Task: estimate the HSE result for iron(III) titanate (C2/c, No. 15).
Answer: calculated direct gap Eg^dir 3.46 eV
As measured, Fe2TiO5 (alloy, Cmcm) has a smallest direct gap of 2.16 eV (diffuse reflectance).